Laboratory data

## HC6OF5 (P21/c, Z = 4, 269 K, diffraction)
Lab-measured results
unit-cell volume: 625.3 Å³

## MnO2 (C2/m, Z = 6, diffraction)
Lab-measured results
unit-cell volume: 175.2 Å³

## SrCo2Al9 (P6/mmm, 12 atoms per cell, powder XRD)
Lab-measured results
unit-cell volume: 211.6 Å³

## Cr3Ir (Pm-3n, 8 atoms per cell, 298 K, powder X-ray diffractometry)
Lab-measured results
unit-cell volume: 102.6 Å³

## Eu3As2S8 (R-3c, hexagonal axes, 78 atoms per cell, 293 K, diffraction)
Lab-measured results
unit-cell volume: 2054 Å³

## EuC10 (Im-3, 132 atoms per cell, diffraction)
Lab-measured results
unit-cell volume: 1313 Å³

## ZrP (α, NaCl type, Fm-3m, 8 atoms per cell)
Lab-measured results
unit-cell volume: 145.8 Å³

## Hg2Br2 (calomel type (D3_1), I4/mmm, Z = 2)
Lab-measured results
unit-cell volume: 240.4 Å³

## BaTe (cF8, Fm-3m, 8 atoms per cell)
Lab-measured results
unit-cell volume: 343 Å³

## SrTiO3 (Pm-3m, Z = 1, powder X-ray diffraction)
Lab-measured results
unit-cell volume: 59.93 Å³

## Th (α, fcc, Fm-3m, 4 atoms per cell)
Lab-measured results
unit-cell volume: 130.5 Å³

## CeMgPt (P-62m, Z = 3, diffraction)
Lab-measured results
unit-cell volume: 204.3 Å³

## LiBH2O4 (P21/c, 32 atoms per cell, diffraction)
Lab-measured results
unit-cell volume: 279.4 Å³

## Nd2O3 (cubic C-type (bixbyite), Ia-3, Z = 16)
Lab-measured results
unit-cell volume: 1360 Å³

## CoTe2 (Pnnm, Z = 2, diffraction)
Lab-measured results
unit-cell volume: 129.6 Å³

## Rb (bcc, Im-3m, 2 atoms per cell)
Lab-measured results
unit-cell volume: 184.2 Å³

## Cu3As (domeykite, I-43d, 64 atoms per cell)
Lab-measured results
unit-cell volume: 887.8 Å³

## B6C (Cmcm, Z = 8, diffraction)
Lab-measured results
unit-cell volume: 459.8 Å³

## KLi3B4O8 (R-3, hexagonal axes, 144 atoms per cell, 296 K, diffraction)
Lab-measured results
unit-cell volume: 1448 Å³

## DyPd2P2 (ThCr2Si2 type, I4/mmm, Z = 2, X-ray powder diffraction)
Lab-measured results
unit-cell volume: 160.8 Å³

## TbPtIn (P-62m, Z = 3, powder X-ray diffraction)
Lab-measured results
unit-cell volume: 191.6 Å³

## Ga2O3 (R-3c, hexagonal axes, Z = 6, 295 K, powder X-ray diffraction)
Lab-measured results
unit-cell volume: 288.7 Å³

## SrCl2 (fluorite, Fm-3m, Z = 4)
Lab-measured results
unit-cell volume: 339.3 Å³

## Sr2IN (R-3m, hexagonal axes, Z = 3, diffraction)
Lab-measured results
unit-cell volume: 321.9 Å³

## H8C6NClO3 (P21/c, Z = 4, 298 K, diffraction)
Lab-measured results
unit-cell volume: 809.1 Å³

## Pr (P63/mmc, 4 atoms per cell, diffraction)
Lab-measured results
unit-cell volume: 138.2 Å³

## Ce2O2S (hexagonal, P-3m1, Z = 1)
Lab-measured results
unit-cell volume: 94.5 Å³

## Pd5CdAs (P4/mmm, Z = 1, powder XRD)
Lab-measured results
unit-cell volume: 110.4 Å³

## NaSb5O8 (P-1, 28 atoms per cell, diffraction)
Lab-measured results
unit-cell volume: 466.3 Å³

## C4H2N2S (P21/c, Z = 4, 163 K, diffraction)
Lab-measured results
unit-cell volume: 435.8 Å³

## KZnBe3F9 (P-6c2, 28 atoms per cell)
Lab-measured results
unit-cell volume: 361.2 Å³

## As3H5O10 (P-1, 18 atoms per cell, diffraction)
Lab-measured results
unit-cell volume: 185.1 Å³